Computed values

hexagonal PtMgLa (space group No. 189) by r2SCAN → formation enthalpy -0.96 eV per atom
tetragonal BaB2C2 (space group No. 140) by r2SCAN → calculated VBM–CBM gap 0.00 eV
cubic LaB6 (space group No. 221), -0.8% (001) biaxial strain by PBEsol → mass density 4.877 g/cm3, mean distance to the closest neighbouring atom 1.835 Å, minimum distance from B to its nearest neighbors 1.634 Å, d_max from B to its first coordination shell 1.749 Å, out-of-plane strain ε_⊥ for the (001) orientation 0.091 % [observed: unstrained LaB6 (Pm-3m): density 4.76 g/cm³]
orthorhombic CoLi4O4 (space group No. 63) by HSE06 → formation enthalpy -1.67 eV per atom
trigonal Pt2Si3 (space group No. 164) by PBEsol → mass density 9.970 g/cm3, mean distance to the closest neighbouring atom 2.469 Å, unit cell dimension a 3.969 Å, unit-cell parameter c 5.792 Å, average distance from the Si site to its first coordination shell 2.761 Å
tetragonal ordered AgBr0.5Cl0.5 (space group No. 123) by PBE → bulk elastic modulus 41 GPa
trigonal Hf2CP (space group No. 164) by PBE → bulk elastic modulus 181 GPa
tetragonal Ru2YSi2 (space group No. 139), in the unit cell of LaRu2Si2 by r2SCAN → D(E) averaged from about 0.2 eV below to about 0.2 eV above E_F 0.450 states/eV per atom, intraband plasma frequency ω_p (isotropic average) 4.440 eV, Drude plasma frequency for light polarized in the basal plane 4.006 eV, Drude plasma energy ħω_p along the c axis 5.200 eV, direction-averaged ρλ 14.67 10⁻¹⁶ Ω m², (ρλ)_ab 17.43 10⁻¹⁶ Ω m²
KNa2H3 (space group C2/m) by r2SCAN+rVV10 → mass density 1.48 g/cm3, ΔE vs. competing phases 34 meV/atom, E_coh 1.97 eV per atom
tetragonal SrN6 (space group No. 141) by r2SCAN → mass density 2.60 g/cm3, E_coh 4.48 eV per atom [observed: SrN6 (Fddd): density 2.73 g/cm³]
rhombohedral RbO3Br (space group No. 160), +0.5% (0001) biaxial strain by PBEsol → frequency of the lowest Γ-point optical mode (negative values denote imaginary frequencies) 74.13 cm⁻¹
tetragonal MnCaSe3 (space group No. 87) by SevenNet-l3i5 (machine-learned potential) (remark: not the ground state; doubtful: it relaxed to a cell whose proportions differ from the given one's by over 8%) → frequency of the lowest Γ-point optical mode (negative values denote imaginary frequencies) -50.48 cm⁻¹
C–Si pair in Al12Ga24N36 by HSE06 multiphonon capture (equal parabolas, linear coupling) plus radiative capture → log₁₀ of the hole capture coefficient C_p -6.31 cm³/s
rock-salt MgS by r2SCAN → V/N 17.5 Å3/atom [observed: volume 17.61 Å³/atom (diffraction)]
orthorhombic PbCsAs (space group No. 31) by HSE06 → calculated smallest direct band-gap energy E_g,dir 0.93 eV
rhombohedral AlBN2 (space group No. 160), -1% (11-20) biaxial strain by PBEsol → unit cell dimension a 2.831 Å, unit-cell parameter c 13.88 Å, mass density 3.376 g/cm3, mean distance to the closest neighbouring atom 1.627 Å, minimum distance from Al to its nearest neighbors 1.797 Å, d_max from Al to its first coordination shell 1.865 Å